Calculated properties

At the DFT-r2SCAN level, the (02-21) face of rhombohedral Cu3S3SeV [#160] (terminated by V over 2 S) shows an electron work function of 4.32 eV. According to r2SCAN+U+rVV10, monoclinic Cl6SrTiTl [#9] has a computed smallest direct band-gap energy Eg,dir of 1.70 eV and a computed Eg^SOC of 1.66 eV. At the DFT-r2SCAN level, Ag5Cd8 [I-43m] shows a K0 of 80 GPa. As measured, unstrained BaGe2Mn2 (I4/mmm) has an ordered moment of 3.66 μB (for Mn, 2 K, neutron powder diffraction). At the MVS level, tetragonal BaGe2Mn2 [#139] ((001) biaxial strain, ε = +2%) shows a D(E) averaged from about 0.2 eV below to about 0.2 eV above EF of 0.524 states/eV per atom, a spin polarization around the Fermi energy of -9.17 % and a maximum local spin moment of 3.630 Bohr magnetons. At the DFT-r2SCAN level, monoclinic CuLa3O6 [#10] shows an energy above hull (E_hull) of 2 meV/atom, a cohesive energy of 6.25 eV/atom and a theoretical density of 6.44 g/cm3. At the r2SCAN+U level, monoclinic CrMoO8Sr4 [#12] shows a F_vib(50 K) of 57 meV/atom, a F_vib(100 K) of 55 meV/atom, a F_vib(200 K) of 44 meV/atom, a F_vib(298 K) of 25 meV/atom, a F_vib(600 K) of -73 meV/atom and a F_vib(1000 K) of -259 meV/atom. At the DFT-r2SCAN level, tetragonal Cu13Mg3 [#99] (remark: metallic, and in good metals electrons carry most of the heat) shows a Pugh's ratio B/G of 2.37, a longitudinal wave velocity of 5.05 km s⁻¹, a shear wave velocity of 2.63 km s⁻¹, a vm of 2.94 km s⁻¹, a Debye temperature of 377 K and a minimum lattice thermal conductivity κ_min of 1.1 W/m-K. At the r2SCAN+rVV10 level, rhombohedral TaTe2 [#166] shows a Ta-site Vzz of -20.4 ×10²¹ V/m², a quadrupole asymmetry parameter for tantalum of 0.00, a Ta NQCC (absolute value) of 1567 MHz, a highest pure quadrupole resonance frequency of tantalum of 336 MHz, a Te-site Vzz of -9.76 ×10²¹ V/m² and a quadrupole asymmetry parameter for tellurium of 0.00. At the DFT-r2SCAN level, La2AgZn4In3 [P-4m2] shows an unscreened plasma energy of the conduction electrons of 4.43 eV, a minimum unscreened plasma energy over polarizations of 4.11 eV, an energy of the lowest plasmon mode of 11.89 eV, a −ε′/ε″ (633 nm) of 0.12, a solar-weighted absorptance of an optically thick sample of 41 % and a daylight transmission at 10 nm thickness of 25 %. At the DFT-r2SCAN level, orthorhombic Cu10ScY [#47] shows an average Bader volume per Y atom of 15.1 Å³, an average Bader volume per Sc atom of 11.8 Å³ and an average Bader volume per Cu atom of 14.2 Å³. According to DFT-r2SCAN, monoclinic ordered RbTe0.75Se0.25 [#6] ((001) biaxial strain, ε = -1.5%) has a computed VBM–CBM gap of 1.08 eV. According to PET-OMat-S (machine-learned potential), tetragonal ordered Sr0.2Ca0.8Ag [#123] ((001) biaxial strain, ε = +0.5%) has an elastic strain energy of 0.180 meV/atom and an average of the two in-plane principal stresses (tension taken as positive) of 0.218 GPa. According to DFT-PBEsol, cubic Cd3PbTe4 [#221] has a volume per atom of 28.6 A^3/atom. According to DFT-r2SCAN, SrZn2 [P63/mmc] has a volume-normalised absorption cross-section of a small spherical particle in water over 400–700 nm of 20 μm²/μm³ and a volume-normalised absorption cross-section of a small spherical particle in water over 700–1350 nm of 4.9 μm²/μm³. At the DFT-r2SCAN level, monoclinic Ca3S8Y4 [#12] shows a real part of the relative permittivity at 633 nm of 2.0 and an imaginary part of the relative permittivity at 633 nm of 0.58. At the r2SCAN+rVV10 level, C10H8CdClN3O2 [P-1] shows a K0 of 12 GPa. At the r2SCAN+rVV10 level, monoclinic CeS3 [#11] shows an electron effective mass along [010] of 8.6 m_0 and an electron effective mass along [100] of 21 m_0. At the DFT-r2SCAN level, tetragonal SnTi2 [#139] shows a formation energy per atom of -0.34 eV/atom. When unstrained O2Te (P41212) is measured, the static permittivity is 23.4 (single crystal, 298 K). According to DFT-r2SCAN, orthorhombic O2Te [#43] ((001) biaxial strain, ε = +2%) has a static dielectric constant κ of 20.3. According to DFT-r2SCAN, tetragonal FePPd5 [#123] has a K0 of 184 GPa. At the PBEsol+U level, black dioptase (CuO3Si) [#148] shows a high-frequency dielectric constant ε∞ of 2.88, an ε_ionic of 1.56, a refr. index of 1.70, a refractive index anisotropy (Δn) of 0.082, a normal-incidence reflectivity from ε∞ of 0.067 and an electronic contribution to the polarizability of 7.21 Å³ per formula unit. According to DFT-r2SCAN, Li4Sr2PbSn [Pmm2] has a Pb-site Vzz of 18.9 ×10²¹ V/m², a quadrupole asymmetry parameter for lead of 0.04, a Sn-site Vzz of 7.61 ×10²¹ V/m² and a quadrupole asymmetry parameter for tin of 0.04. At the r2SCAN with HSE06 band edges level, a V_Ca center in cubic CaIn2O4 [#227] (in the growth limit that most favours this defect) shows a defect formation energy at mid-gap of 3.99 eV. At the DFT-r2SCAN level, SrAu11Ge [C2/m] shows a density of states at the Fermi level of 0.28 per eV per atom. At the r2SCAN with HSE06 band edges level, a V_Pt center in rhombohedral Pt2RbS3 [#166] (9e Wyckoff site, (x, y, z) = (0.5, 0, 0)) (remark: further charges may be stable) shows a Franck-Condon shift dFC for capture of an electron by a center of charge 0 of 0.89 eV, an avg. phonon energy (e⁻ capture at q = 0) of 20 meV, a lower bound on the Huang–Rhys factor S for electron capture in charge state 0 of 44.4 and a configuration-coordinate crossing-point barrier for electron capture by the 0 charge state of 0.01 eV. At the r2SCAN+D3(BJ) level, monoclinic IrSe4Sn [#12] (remark: without LO-TO splitting) shows a highest optical phonon frequency at Γ of 219 1/cm. In the lab, GeRh (Pnma) shows a volume of 15.01 Å³/atom (diffraction). At the DFT-r2SCAN level, orthorhombic GeRh [#62] shows a volume per atom of 15.1 A^3/atom. According to DFT-r2SCAN, Zr2Ta2Rh [I4/mmm] has a volume per atom of 18.7 A^3/atom. According to DFT-r2SCAN, monoclinic C3S6ScTa6 [#12] has a L* of 64, a CIELAB a* of 2, a b* coordinate in CIELAB colour space of 2 and a colour coordinate C* (CIELAB) of 3. At the DFT-PBEsol level, tetragonal Cu2Se4ZnZr [#121] (+1.5% [001]/[100] shear strain) shows a min. optical phonon freq. at Γ (imag. as negative) of 43.89 1/cm. According to r2SCAN+U, BaFe2O4 [P21] has a Debye sound velocity of 2.77 km s⁻¹, a max. P-wave velocity VP over all directions of 5.15 km s⁻¹, a slowest speed of sound in any crystal direction of 2.11 km s⁻¹, a polycrystalline acoustic impedance of 22.1 MRayl and a Cahill minimum thermal conductivity κ_min at 300 K of 0.78 W/m-K. According to DFT-r2SCAN, Ni3CuZn4 [I4/mmm] has an avg. Bader charge (Ni) of -0.24 e, an avg. Bader charge (Cu) of -0.12 e and an avg. Bader charge (Zn) of 0.21 e.